First-principles data

At the DFT-r2SCAN level, MgRh<sub>4</sub>Zn<sub>2</sub>Ge (space group P4/mmm) shows a mean atomic volume of 13.6 Å^3/atom.

At the r2SCAN+U and HSE06 level, K<sub>11</sub>LiMn<sub>4</sub>O<sub>16</sub> (space group I-42m) (remark: has imaginary modes) shows an electronic part of the relative permittivity (ε<sub>el</sub>) of 2.76, a refractive index (RI) of 1.66, a birefringence Δn of 0.002, a below-bandgap Fresnel reflectance of 0.062, an optical polarizability of 47.0 Å³ per formula unit and a maximum polar-mode LO frequency ω<sub>LO</sub> of 857 cm⁻¹.

According to HSEsol+SOC, ScIrCu (space group Cmcm) has an electronic density of states near the Fermi level (within about 0.2 eV) of 0.427 states/eV per atom.

At the r2SCAN+rVV10 level, monolayer GeSe on Pd(111) shows an ideal work of separation (unrelaxed) of 2.328 J/m^2, a work function Φ of the contact of 5.324 eV and a shift of the vacuum level caused by the 2D overlayer of -1.019 eV.

At the DFT-HSE06 level, MgLa4Al (space group P4/mmm) (remark: doubtful) shows an electronic density of states near the Fermi level (within about 0.2 eV) of 0.982 states/eV per atom.

At the DFT-HSE06 level, CuAlTe<sub>2</sub> (space group I-42d) shows a computed bandgap including spin-orbit coupling of 2.12 eV. Experimentally, CuAlTe2 (I-42d) has a band gap of 2.06 eV.

At the DFT-HSE06 level, Ga<sub>3</sub>PBi<sub>2</sub> (space group P3m1) shows a computed electronic band gap of 0.00 eV.

According to DFT-r2SCAN, Ba<sub>2</sub>LaAlS<sub>5</sub> (space group Cmc2<sub>1</sub>) (remark: signs depend on the cell's orientation) has a second-order nonlinear coefficient d<sub>32</sub> of 3.99 pm/V, a second-order nonlinear coefficient d<sub>33</sub> of 2.90 pm/V and a second-order nonlinear coefficient d<sub>31</sub> of -2.35 pm/V.

According to DFT-r2SCAN, RhSnS (space group P21/c) (at 300 K) has a κ<sub>L</sub> along a of 15 W m-1 K-1, a lattice thermal conductivity along [010] of 14 W m-1 K-1 and a c-axis lattice thermal conductivity of 14 W m-1 K-1.

According to DFT-r2SCAN, Nd2SnS5 (space group Pbam) has a shear elastic modulus of 38.4 GPa, a Young's modulus of 98.5 GPa, a Poisson coefficient of 0.28, a density of 5.32 g cm⁻³, a bulk modulus (K) of 73.3 GPa and a universal elastic anisotropy (A<sub>U</sub>) of 0.69. In experiments on it, the density is 5.504 g/cm³ (orthorhombic, from X-ray cell).

According to DFT (LDA), Tl<sub>3</sub>CuNb<sub>2</sub>Se<sub>12</sub> (space group P2<sub>1</sub>/c) has an E<sub>form</sub> of -0.42 eV per atom.

According to PET-OMAD-S (machine-learned potential), InN (space group R3m) has a mean atomic volume of 15.5 Å^3/atom. When InN (P63mc) is measured, the volume is 15.39 Å³/atom (diffraction).

According to DFT-r2SCAN, MnN (space group F-43m) has an average volume of manganese atoms by Bader partitioning of 9.5 Å3 and an average volume of nitrogen atoms by Bader partitioning of 12.4 Å3.

According to DFT-r2SCAN, the CdZnS<sub>2</sub> (0 0 1) surface (space group I-42d) (outermost layer Zn (out of CdZn), subsurface 2 S, from the bulk band edges) has a surface ionization energy of 6.01 eV.

At the r2SCAN+rVV10 level, a-SiSrON (33.5 at.% Si, 10 at.% Sr, 15.2 at.% O and 41.2 at.% N) (remark: a learned potential made the glass) shows a density of 3.337 g cm⁻³, a Young's modulus of 135 GPa, an average coordination number of the cations of 4.66, a mean nearest-neighbour bond distance of 2.059 Å and a formation energy per atom (E<sub>form</sub>) of -1.67 eV per atom.

At the DFT-r2SCAN level, Mn<sub>2</sub>CoSn (space group Imm2) shows a second-order elastic constant C<sub>44</sub> of 45.7 GPa, a second-order elastic constant C<sub>55</sub> of 74.2 GPa and a second-order elastic constant C<sub>66</sub> of 92.3 GPa.

At the r2SCAN+U level, CaMgNiF6 (space group P-31c) shows an upper limit of the phonon spectrum of 553 cm⁻¹, a maximum ω<sub>LO</sub>(Γ) of 553 cm⁻¹, a ⟨ω<sub>ph</sub>⟩ of 288 cm⁻¹, a Debye temperature Θ<sub>D</sub> based on the mean phonon frequency ⟨ω⟩ of 553 K, a largest gap in the phonon spectrum of 0 cm⁻¹ and a ZPE of 53.6 meV atom⁻¹.

At the DFT-r2SCAN level, Rh<sub>4</sub>Zn<sub>3</sub>Ga (space group P4/mmm) shows an electronic density of states at the Fermi level N(E<sub>F</sub>) of 0.36 per eV per atom.

According to DFT-PBEsol, Cd<sub>2</sub>HgZnSe<sub>4</sub> (space group I-4) (remark: doubtful: the gap is so narrow that the bands may be inverted) has a hole conductivity effective mass (directional harmonic mean) of 0.066 m_0.

At the DFT-r2SCAN level, TaIr<sub>5</sub> (space group Cmmm) shows a mean atomic volume of 14.7 Å^3/atom.

At the HSE06 + SOC level, conduction electrons in Ba<sub>3</sub>Ge<sub>2</sub>B<sub>6</sub>O<sub>16</sub> (space group P-1) shows a largest ratio of power factor to scattering time at 300 K of 3.1 ×10¹⁰ W/(m K² s), a largest ratio of power factor to scattering time at 600 K of 8.4 ×10¹⁰ W/(m K² s) and a largest ratio of power factor to scattering time at 900 K of 14 ×10¹⁰ W/(m K² s).

According to r2SCAN+rVV10, I4/mmm In(110) on Fd-3m PrPt2(111), fit 4 has a work of separation W<sub>sep</sub> of 2.55 J/m^2, a smallest cross-interface atomic separation of 2.69 Å and a contact potential difference of 0.175 eV.

According to DFT-HSE06, RbCdVBr<sub>6</sub> (space group C2) has a magnitude of the largest V magnetic moment within atomic spheres of 1.84 μB.

According to DFT-r2SCAN, Ca<sub>2</sub>Mg<sub>2</sub>As<sub>2</sub>O (space group I4/mmm) has a maximum polar-mode LO frequency ω<sub>LO</sub> of 468 cm⁻¹.